First-principles data

In experiments on Sr3SiO (Pnma), the optical gap is 0.84 eV (from a Tauc plot for a direct gap, at room temperature, by diffuse reflectance, on a pressed powder). With HSE06 hybrid DFT, we obtain for Sr3SiO (Pnma) (under +1.5% shear between [100] and [010]) a calculated smallest direct gap of 0.839 eV.

With HISS, we obtain for a (11-20) slab of Ga4BP5 (R3m) (5.6 Å slab) a calculated smallest direct gap of 0.981 eV.

Calculations on RbLi2F3 (I4/mmm) with GW (G0W0@HSE06) yield a calculated smallest direct gap of 12.12 eV.

Calculations on RbHS (R3m) with HSE06 hybrid DFT yield a calculated smallest direct gap of 4.184 eV.

With MS-B86bl, we obtain for LiTiPtAl (F-43m) (on the lattice of LiTiPtGa) a calculated smallest direct gap of 1.597 eV.

With HSE06+D3, we obtain for C7H9N (C2/c) (6 GPa) a calculated smallest direct gap of 4.601 eV.

With r2SCAN0, we obtain for Mg4Te3O (P-43m) a calculated smallest direct gap of 2.144 eV.

With DD-r2SCANH, we obtain for C2H7N3Se2 (P-1) a calculated smallest direct gap of 2.428 eV.